Calculated properties

[r2SCAN] lead mercury sulfide (PbHg4S5) [I4/mmm, #139] (remark: doubtful: two programs disagree under PBEsol): lattice constant c = 27.58 Å
[r2SCAN] AlB2-type niobium diboride, biaxially strained by +2.4% in the (10-10) plane: lattice constant c = 3.398 Å, density = 6.629 g/cm³, mean distance to the nearest neighbour = 1.999 Å, shortest distance from B to its first shell of neighbours = 1.771 Å, longest distance from B to its first shell of neighbours = 1.819 Å, strain normal to the (10-10) plane = -1.144 %; vs measured: unstrained NbB2 (C32, P6/mmm): a = 3.09, c = 3.31 Å; unstrained NbB2 (hexagonal, P6/mmm): density = 7000 kg/m³, or 7 g/cm³
[r2SCAN] wurtzite zinc telluride, biaxially strained by -0.75% in the (10-10) plane: lattice constant c = 7.047 Å, density = 5.659 g/cm³, mean distance to the nearest neighbour = 2.638 Å, shortest distance from Te to its first shell of neighbours = 2.638 Å, longest distance from Te to its first shell of neighbours = 2.644 Å, strain normal to the (10-10) plane = 0.551 %; vs measured: unstrained ZnTe (F-43m): density = 5.7 g/cm³ (300 K); unstrained ZnTe (hexagonal high-temperature form, P63mc): a = 4.31, c = 7.09 Å (high-temperature form, above 430 C)
[r2SCAN] Ruddlesden–Popper Sr3Ti2O7 [I4/mmm]: lattice constant c = 20.342 Å; vs measured: a = 3.899, c = 20.4 Å (diffraction)